First-principles data

compound  space group  method  remark  formation energy [eV per atom]  measured
trigonal InI₂ (indium(II) iodide)  P3̄m1  r2SCAN+rVV10  -  -0.48  -
hexagonal La₂Al₂I  P6̄m2  r2SCAN+rVV10  -  -0.93  -
hexagonal TaMoSe₄  P6̄m2  LAK  doubtful: it includes the strain energy of another functional's geometry  -0.70  -
cubic LiRaH₃  Pm3̄m  r²SCAN  -  -0.56  -
NiMnAc2O6  I4/m  r2SCAN+U  -  -2.84  -
tetragonal Mo₉H  I4̄m2  r²SCAN  -  0.06  -
CsCl-type YMg  -  PET-OMAD-S (machine-learned potential)  -  -0.10  formation enthalpy = -25.3 kJ/mol, or -0.131 eV per atom (by calorimetry)
cubic Cs₂NaYCl₆ (dicesium sodium yttrium hexachloride)  Fm3̄m  r2SCAN+rVV10  -  -2.54  formation enthalpy = -2400 kJ/mol (ideal cryolite (elpasolite), cubic, single crystal, 298 K, solution calorimetry with thermochemical cycle)
tetragonal CaPtAs  I4₁md  r²SCAN  -  -1.15  -
K3TiPt2  P-3m1  GGA-PBEsol  -  -0.20  -
monoclinic HfMoI₂Br₅  P2/c  r2SCAN+U+rVV10  -  -1.11  -
trigonal U₅CN₃  P3m1  r²SCAN  -  -1.06  -